Computed values

CaV2O6 (C2/m) by r²SCAN => formation energy from the elements -2.82 eV atom⁻¹; vs measured: formation enthalpy -2329 kJ/mol (298 K, Kubaschewski's thermochemical tables)
Sc₂Co₂Sn (Cmmm) by r²SCAN => formation energy from the elements -0.39 eV atom⁻¹
BaMgZn₂ (Amm2) by r2SCAN+SOC => formation energy from the elements -0.10 eV atom⁻¹
wurtzite-kesterite Ag₂ZnSnS₄ by HSE (remark: doubtful: it includes the strain energy of another functional's geometry) => formation energy from the elements -0.51 eV atom⁻¹
Hf₅ZrGa₂O₂ (Amm2) by TM (remark: doubtful: it includes the strain energy of another functional's geometry) => formation energy from the elements -1.40 eV atom⁻¹
Sr₂Ag₂Pd₂ZnGe₃ (P4̄m2), SL with (m, n) = (1, 1) by revTPSS (remark: doubtful: it includes the strain energy of another functional's geometry) => formation energy from the elements -0.49 eV atom⁻¹
Sc₄Fe₃Ga₁₆ (P4/mmm) by r²SCAN => formation energy from the elements -0.39 eV atom⁻¹
Zr₃CuZn₂ (P4/mmm) by LDA => formation energy from the elements -0.20 eV atom⁻¹
In₂Ga₁₇ (R3̄m) by r²SCAN => formation energy from the elements 0.13 eV atom⁻¹
SrCa2Ga4O9 (R32) by GGA-PBEsol => formation energy from the elements -2.30 eV atom⁻¹
Nb2V3Si4 (P21/c) by r²SCAN => formation energy from the elements -0.65 eV atom⁻¹
K2U3O8(IO3)4 (P-1) by r²SCAN => formation energy from the elements -1.79 eV atom⁻¹